First-principles data

compound & symmetry & case & lab value & functional & remark & result \\
\hline
Ni₃IrZn intermetallic & P2₁/c & - & - & r2SCAN & - & magnetic moment on the iridium atom 0.41 μ_B \\
ScInAl intermetallic & P6̄m2 & - & - & r2SCAN & - & PDOS(E_F) of scandium 3d orbitals per eV per atom of Sc 0.69; PDOS(E_F) of indium 5s orbitals per eV per atom of In 0.032; PDOS(E_F) of indium 5p orbitals per eV per atom of In 0.16; PDOS(E_F) of aluminum 3p orbitals per eV per atom of Al 0.19 \\
GaAs/In₀.₁₂₅Al₀.₅Ga₀.₃₇₅As₀.₆₈₇₅Sb₀.₃₁₂₅ (substrate: GaAs(001)) & - & - & - & HSE06 + SOC & - & conduction band offset of the second layer with respect to the first layer 0.255 eV; valence band offset of the first layer with respect to the second layer -0.242 eV; theoretical band gap of the first layer 1.30 eV; theoretical band gap of the second layer 1.32 eV \\
cubic diamond (carbon) & - & Pt_C center & - & r2SCAN with HSE06 band edges & - & zero-phonon line (ZPL) for electron capture at q = +1 2.66 eV; Franck-Condon shift d_FC for capture of an electron by a center of charge +1 0.30 eV; mean energy of the phonons coupled to electron capture by a center of charge +1 84 meV; lower-bound estimate of the Huang–Rhys parameter S for electron trapping in charge state +1 3.6; classical NMP barrier (e⁻ capture, initial charge state +1) 4.61 eV; emission maximum assuming radiative electron capture by a center of charge +1 2.36 eV \\
sulfurous anhydride & P2₁ & - & SO2 (Aea2): volume 18.45 Å³/atom (143 K, diffraction) & r2SCAN+D3(BJ) & - & mean atomic volume 17 Å^3/atom \\
ZrSiGe2O8 & Immm & at 5 GPa & - & PET-OMat-S (machine-learned potential) & - & lowest q = 0 optical phonon frequency ν_opt (minus sign if imaginary) -159.2 cm⁻¹ \\
PaNdN₂Se & I4mm & - & - & r2SCAN & 4f levels left out & theoretical minimum direct band gap 1.91 eV; theoretical band-gap energy (incl. SOC) 1.63 eV; theoretical direct band gap with SOC 1.69 eV \\
LiBaPuBr₆ (lithium barium plutonium bromide) & P3̄1c & - & - & r2SCAN+U & - & energy above the convex hull 33 meV atom⁻¹; ρ 4.50 g cm⁻³ \\